First-principles data

## lanthanum diselenide (Immm), +2.25% biaxial strain in the (010) plane
optB88-vdW results
calculated band gap: 0.65 eV
measured: LaSe2 (P21/c): band gap = 1.06 eV (film, optical transmission)

## Al1 Co2 Ta1 (P4/mmm)
GGA-PBEsol results
bulk modulus: 217 GPa

## Eu1 H6 Ir1 Na1 (F-43m)
HSE results
calculated least direct gap: 1.89 eV

## Ca2 O4 Ti1 (Fddd), mobile electrons
HSE06+SOC results
highest power factor over relaxation time (300 K): 3.2 ×10¹⁰ W/(m K² s)
highest power factor over relaxation time (600 K): 8.7 ×10¹⁰ W/(m K² s)
highest power factor over relaxation time (900 K): 15 ×10¹⁰ W/(m K² s)

## In1 La1 Pt2 (Amm2)
r²SCAN results
absorption of a small sphere in water (400 to 700 nm): 14 μm²/μm³
absorption of a small sphere in water (700 to 1350 nm): 4.8 μm²/μm³

## Al1 As2 K3 (P-1), Ge on the As site, site 2i at 0.3 0.66 0.81
r²SCAN+rVV10 with HSE06 band edges results
remark: further charges may be stable
unpaired electrons (charge 0): 1
unpaired electrons (charge -1): 0.00

## Al1 Ga4 Sb5 (Imm2)
HSE results
volume: 29.0 Å³/atom

## amorphous boron lithium silicon oxide (Li/(B+Li+Si) = 0.25, Si/(B+Li+Si) = 0.15)
r²SCAN+rVV10 results
remark: a learned potential made the glass
harmonic heat capacity (100 K): 0.340 J/(g K)
harmonic heat capacity (150 K): 0.527 J/(g K)
harmonic heat capacity (200 K): 0.692 J/(g K)
harmonic heat capacity (250 K): 0.834 J/(g K)
harmonic heat capacity (300 K): 0.956 J/(g K)
harmonic heat capacity (400 K): 1.15 J/(g K)